{"compound": "Sr5Ta4O15", "space_group": "P-3m1", "experiment": "band gap 4.75 eV (hexagonal, powder), band gap 4.51 eV (powder, optical absorption)", "method": "hybrid DFT (HSE06)", "calculated lowest direct bandgap [eV]": 4.52, "calculated electronic band gap E_g with SOC included [eV]": 4.39, "calculated direct band gap with SOC [eV]": 4.42}
{"compound": "monoclinic Li1 Se2 Tl1 Zn1", "space_group": "#12", "method": "hybrid DFT (HSE06)", "calculated lowest direct bandgap [eV]": 2.26, "calculated electronic band gap E_g with SOC included [eV]": 2.00, "calculated direct band gap with SOC [eV]": 2.12}
{"compound": "orthoferrite SmFeO₃", "space_group": "#62", "system": "on the r2SCAN+U structure", "experiment": "optical gap 2.06 eV", "method": "hybrid DFT (HSE06)", "remark": "4f levels left out", "calculated lowest direct bandgap [eV]": 3.63}
{"compound": "hexagonal Cu1 La3 Se7 Sn1", "space_group": "#173", "method": "hybrid DFT (HSE06)", "calculated lowest direct bandgap [eV]": 2.23, "calculated electronic band gap E_g with SOC included [eV]": 2.06, "calculated direct band gap with SOC [eV]": 2.13}
{"compound": "hexagonal Cs2 O12 Te1 W3", "space_group": "#173", "method": "HSE06+D3", "calculated lowest direct bandgap [eV]": 4.08}
{"compound": "monoclinic Lu5 O12 Ru2", "space_group": "#12", "method": "DFT (r2SCAN)", "calculated lowest direct bandgap [eV]": 0.39}
{"compound": "monoclinic Ag1 Cs1 Cu1 F6", "space_group": "#15", "method": "hybrid DFT (HSE06)", "calculated lowest direct bandgap [eV]": 2.60}
{"compound": "Li2HfBr6", "space_group": "P-31m", "method": "r2SCAN+rVV10", "calculated lowest direct bandgap [eV]": 3.66, "calculated electronic band gap E_g with SOC included [eV]": 3.38}
{"compound": "monoclinic Br2 F10 Ge1", "space_group": "#14", "method": "hybrid DFT (HSE06)", "calculated lowest direct bandgap [eV]": 5.03, "calculated electronic band gap E_g with SOC included [eV]": 4.92}
{"compound": "rhombohedral CH₃NH₃F", "space_group": "#160", "method": "hybrid DFT (HSE06)", "calculated lowest direct bandgap [eV]": 8.46, "calculated electronic band gap E_g with SOC included [eV]": 8.03}
{"compound": "Ca2SiS4", "space_group": "Pnma", "method": "DFT (r2SCAN)", "calculated lowest direct bandgap [eV]": 3.54}
{"compound": "monoclinic Ba1 C1 Cl1 N1 S1", "space_group": "#11", "method": "HSEsol", "calculated lowest direct bandgap [eV]": 5.25, "calculated electronic band gap E_g with SOC included [eV]": 5.14, "volumetric mass density [g cm⁻³]": 3.39, "energy relative to competing phases [meV atom⁻¹]": 129}